Simulation summary

According to DFT-HSE06, Ge on As's site in Ba2AsSe3Br (Pnma) has a transition level ε(+1/0) measured from the VBM of 0.40 eV, a transition level ε(+1/0) measured down from the CBM of 2.19 eV, a transition level ε(0/−1) measured from the VBM of 0.92 eV and a transition level ε(0/−1) measured down from the CBM of 1.67 eV.
At the DFT-HSE06 level, the (11-20) surface of ScBN₂ (#156) (6.1 Å thick) shows an average nearest-neighbor distance ⟨dNN⟩ of 1.608 Å, a height difference between the highest and lowest nuclei in the film of 5.093 Å and a shortest nearest-neighbor distance of 1.440 Å.
According to BLYP, RhMnHfGe (#216) has a lowest ω_opt(Γ) (< 0 if imaginary) of 154.2 cm-1.
According to DFT-r2SCAN, a statistically disordered mixed crystal of Hf₀.₂₅Mg₀.₇₅B₂ (#191) has an E_mix of 23.3 meV atom⁻¹, an enthalpic interaction parameter of 0.373 eV per shared site, a volumetric mass density of 4.84 g cm⁻³ and a relative volume of mixing ΔV_mix/V_Vegard of 0.3 %.
At the rev-vdW-DF2 level, the (11-20) surface of HfZrSbAs (P-3m1) (5.8 Å film) shows an electron work function of 4.31 eV.
At the DFT-r2SCAN level, AuNi₂Sc₃ (#123) shows a Sc 3d contribution to N(EF) in states per eV per Sc atom of 0.63, a Ni 3d contribution to N(EF) in states per eV per Ni atom of 0.49 and an Au 5d contribution to N(EF) in states per eV per Au atom of 0.090.
At the r²SCAN with spin–orbit coupling level, In₅NiCo₄ (#123) shows a local orbital moment on Ni for spin quantisation along the a axis of 0.008 Bohr magnetons and a Ni orbital magnetic moment (spin quantization axis along c) of -0.001 Bohr magnetons.
According to r²SCAN+rVV10, the (100) surface of Hg3In4S (Cmmm) has a surface energy σ of 0.63 J/m2.
At the r²SCAN+rVV10 level, B₁₇H₁₇S₂ (#2) shows an electron DOS mass mde of 5.4 mₑ, an effective density of states for electrons at room temperature of 3.1e+20 cm⁻³, a ΔE to next CB of 0.06 eV, an effective mass of holes of 6.6 mₑ, a m*_DOS,h of 5.8 mₑ and a valence band effective density of states Nv at room temperature of 3.5e+20 cm⁻³.
At the DFT-r2SCAN level, Zn₆Ag₆Y (#71) shows a lightness in the CIE L*a*b* color space of 88, an a* (CIELAB colour) of -2, a CIE b* of 11 and a chroma C* of 11.
At the DFT-r2SCAN level, GaRu₅Sc₄ (#123) shows an avg. Im ε_inter for λ from 800 to 2500 nm of 19.
According to r²SCAN+rVV10, LaHBr₂ (#194) (for T = 600 K) has an upper cut-off frequency enclosing 50% of the integrated spectral thermal conductivity κ(ω) of 45 cm-1 and an upper cut-off frequency enclosing 90% of the integrated spectral thermal conductivity κ(ω) of 106 cm-1.
At the DFT-r2SCAN level, the (11-22) surface of Y₅Ge₃O (#193) (outermost layer Y₂Ge, subsurface 2 Ge) shows an isotropic part of the surface stress tensor (positive for tension) of 1.1 N/m.
According to DFT-HSE06, the (10-12) surface of Ba₃TeS₂ (#164) (outermost layer Ba₃TeS₂, subsurface Ba₃TeS₂, from the bulk band edges) has an E_vac − E_CBM of 2.12 eV.
At the r²SCAN+rVV10 level, TaTi₂Te₆ (#12) shows a Fermi-level density of states g(EF) in the presence of SOC of 0.50 per eV per atom.
According to DFT-r2SCAN, Re₂Hf₃Li (#227) has a theoretical E_gap of 0.00 eV.
At the MACE-MPA-0 (machine-learned potential) level, In2Ga2BAs5 (I-4m2) shows a formation energy per atom of -0.09 eV/atom.
At the DFT-r2SCAN level, ScGdO₃ (#63) shows a volume per atom of 12.2 Å³/atom. In the lab, ScGdO3 (Pnma) shows a volume of 12.47 Å³/atom (diffraction).
According to DFT (LDA), WNbS₂Se₂ (#6) has a density of electronic states g(E) within roughly 0.4 eV on either side of the Fermi level of 0.384 states/eV per atom.
According to HSE06+BSE, CuKCl₂ (#166) (biaxial ε∥ = -1%, (0001) plane) has a binding energy of the lowest zero-momentum exciton of 2.596 eV and a photon energy of the first optically allowed exciton resonance of 3.793 eV.
At the DFT-HSE06 level, USrNa₂Br₈ (#10) shows a theoretical E_gap of 2.89 eV.
At the DFT-r2SCAN level, NaPtS₂O₈ (#12) shows a formation energy relative to the convex hull of 26 meV atom⁻¹, an atomization energy per atom of 4.25 eV/atom, a volumetric mass density of 4.42 g cm⁻³ and a formation energy with SOC of -1.304 eV/atom.
According to DFT-r2SCAN, PtRu₅Ta₆ (#71) has an interband ε2 at 0.5 eV of 98, an interband ε2 at 0.75 eV of 48, an interband ε2 at 1 eV of 25, an interband ε2 at 1.25 eV of 17, an interband ε2 at 1.5 eV of 18 and an interband ε2 at 2 eV of 25.
According to r²SCAN+rVV10, cubic YB₁₂ (111)/rhombohedral Al₄C₃ (0001) has a shortest distance across the interface of 1.71 Å.